Simulation summary

Crystal, Symmetry, Case, measured, Theory, V/N [Å^3/atom]
Mn4 Sc1 Ta1, R3m, -, -, r2SCAN, 14.9
Bi1 Cs1 H1 In1, P3m1, -2% equibiaxial strain in (0001), -, r2SCAN, 33.0
brownmillerite-type dicalcium aluminate, -, -, -, HSE06, 11.3
Au1 La5 Si2, I4/mcm, -, -, r2SCAN, 29.0
Cd1 I8 Na6, Fm3̄m, -, -, r2SCAN+rVV10, 34.2
Au1 Cl1 Cs1 F2, C2/m, -, -, r2SCAN, 27.3
stannite Cu2CdSiTe4, I-42m, -, -, r2SCAN, 28.0
In1 Pd1, R3̄m, -, -, r2SCAN, 18.2
Au1 Rh5 Ti2, Pbam, -, -, r2SCAN, 14.3
CoPtNiSi3, Pmm2, -, -, r2SCAN+rVV10, 13.4
Ni3Zn, I4/mmm, -, -, r2SCAN, 11.0
Sc6Pd5Bi, Immm, -, -, r2SCAN, 19.0
zirconium monobromide, R3̄m, -, volume = 24.86 Å³/atom (diffraction), r2SCAN+D4, 25.5
Ca4 Zn1, I4/mmm, -, -, optB88-vdW, 35.0
Cu3WO5, Amm2, -, -, r2SCAN+U, 12.8
Li1 Sb1 Se2, I4₁/amd, -, -, MACE-MPA-0 (machine-learned potential), 23.3
Ir1 Ni1 Si1, Pnma, -, -, r2SCAN, 12.2
Al1 Re4 W1, F4̄3m, -, -, MACE-MPA-0 (machine-learned potential), 15.6
Nb3 Pd2 Rh3, Immm, -, -, r2SCAN, 15.3
Ge8 O30 Ta2 Zn9, R3, -, -, r2SCAN, 10.1
Cs1 I6 In2 La1, R3, -, -, LDA, 45.5
V2MoGe6, C222, -, -, PBEsol, 14.4
Cu2 I4 Zn1, Fmm2, -, -, r2SCAN, 31.3
Cs2RbGe2Br7, C2/m, -, -, r2SCAN+rVV10, 36.1
Ge1 Mo1 Si1, P3₂12, +0.75% equibiaxial strain in (0001), -, HSE06, 14.1
Ag1 Bi1 Sr2, Fm3̄m, -, -, r2SCAN+D4, 32.0
Co3 Ni4 Ru1 Si4, P1̄, -1% equibiaxial strain in (100), -, PBEsol, 10.7
Br5 Cl1 Cs2 Zr1, I4mm, -, -, PET-OMAD-S (machine-learned potential), 34.3
Ca7Pd2Ag2, Imm2, -, -, r2SCAN, 28.6
α-magnesium hydride, P4₂/mnm, -, volume = 10.27 Å³/atom (diffraction), r2SCANh, 10.0
Ir3 La2 Sn5, Cmc2₁, -, -, r2SCAN, 22.3
In₂.₁₆₇Sc₃.₈₃₃WO₁₂, R3̄, random substitutional alloy, -, r2SCAN, 11.7